First-principles data

[r²SCAN shifted to the HSE06 gap] AlMgPm3S7 [No. 173]: refractive index at 589 nm (across c) = 2.56, refractive index at 589 nm (along c) = 2.55
[r²SCAN with spin–orbit coupling] TaBaF7 [No. 11], holes in the valence band (remark: The holes are so heavy that they may hop rather than move in bands, which the calculation assumes): Seebeck coefficient at 900 K (doping 1e+18 per cm³) = 877 μV/K, Seebeck coefficient at 900 K (doping 1e+19 per cm³) = 679 μV/K, Seebeck coefficient at 900 K (doping 1e+20 per cm³) = 481 μV/K, Seebeck coefficient at 900 K (doping 1e+21 per cm³) = 282 μV/K
[r²SCAN] Hf2Au2O5 [No. 12]: density = 10.85 g/cm³, energy above competing phases = 92 meV/atom, cohesive energy = 6.22 eV/atom, states at Fermi level = 0.12 per eV per atom
[r²SCAN+D3(BJ)-ATM] TaNS [No. 12]: electron effective mass = 1.25 m_e
[HSE06+D3] cubic perovskite potassium cobalt fluoride: spin moment of Co = 2.63 μB [expt.: ordered moment = 3.33 μB (powder, for Co, neutron diffraction)]
[r²SCAN] Pt2Ca2Sr3 [No. 12]: interband ε2 (0.5 eV) = 43, interband ε2 (0.75 eV) = 40, interband ε2 (1 eV) = 35, interband ε2 (1.25 eV) = 28, interband ε2 (1.5 eV) = 19, interband ε2 (2 eV) = 9.3
[r²SCAN] AgSr [No. 62]: daylight through a 10 nm film = 45 %, width of hyperbolic range = 0.00 eV, mean interband ε2 from 800 to 2500 nm = 33
[MACE-MPA-0+D3(BJ) (machine-learned potential)] TlLiO [No. 12]: formation energy = -1.30 eV/atom